First-principles data

V6WGe in Pm-3 was studied in HSE12, where its computed band gap equals 0.00 eV.
Within r2SCAN with HSE06 band edges, a Ca-on-Co antisite defect (Ca_{Co}) in CaFe2O4-type CaCo2O4 (site 4c at 0.06 0.25 0.39, in the growth that favours it most) (remark: further charges may be stable) is found to have a defect formation energy ΔHD,q (q = 0, EF = EV) of 3.63 eV and a defect formation energy ΔHD,q (q = -1, EF = EV) of 4.05 eV.
SrIr2GaSn in P4/nmm was studied in r²SCAN, where its electronic density of states at the Fermi level N(EF) equals 0.38 per eV per atom.
Within r²SCAN, HfZr2N in Cmc21 is found to have a number of interstitial electrons per formula unit of 0.10.
CaNi2O4 in P2/c was studied in r2SCAN+U, where its elastic stiffness constant C11 equals 226 GPa, its elastic stiffness constant C12 equals 116 GPa, its elastic stiffness constant C13 equals 67.8 GPa, its elastic stiffness constant C22 equals 275 GPa, its elastic stiffness constant C23 equals 67.2 GPa and its elastic stiffness constant C33 equals 257 GPa.
BeTe (110) on a Ga2AsP (100) [zincblende (110)] substrate was studied in r2SCAN+rVV10 with HSE06 band edges (remark: not checked against measurements), where its valence band offset of BeTe with respect to Ga2AsP equals -0.06 eV and its conduction band offset of BeTe with respect to Ga2AsP equals 0.56 eV.
Zn2FeAl3O8 in R-3m was studied in r2SCAN+U (remark: without LO-TO splitting), where its highest phonon wavenumber at q = 0 (without LO–TO splitting) equals 745 1/cm.
chalcopyrite ZnGeP2 in I-42d was studied in r²SCAN, where its V/N equals 19.9 Å³ per atom. In experiments on it, the volume is 20.05 Å³/atom (diffraction).
Within r²SCAN, CePd2Al8 in C2/m is found to have a maximum sphere-projected spin moment of 0.95 μB.
Within r2SCAN+rVV10, a film of Cu3TaSe4 (110) on InSb (110) is found to have a d_min (film–substrate) of 2.46 Å.
Within HSE06, ZrRuFeSn in P-43m is found to have a V/N of 15.7 Å³ per atom.
MoMnGaC in P-6m2 was studied in r²SCAN, where its V/N equals 12.3 Å³ per atom.
Na2LaBiSe4 in P2/m was studied in r2SCAN+SOC, where its harmonic average of the effective mass of holes over crystal directions equals 0.496 mₑ.
Within r²SCAN, AgAuZnGeTe4 in I-4 (1 + 1 superlattice) is found to have an enthalpy of formation of -0.19 eV atom⁻¹.
Within SevenNet-0+D3(BJ) (machine-learned potential), RbKS in P4/nmm is found to have a stiffness matrix element C44 of 8.04 GPa, a ν (Hill average) of 0.281, a polycrystalline longitudinal sound velocity of 3.516 km/s, a polycrystalline shear wave velocity of 1.942 km/s and a θD from elastic constants of 200.8 K.
The (010) face of ScRhGe in Pnma (6.2 Å film) was studied in EV93, where its work function Φ equals 3.64 eV.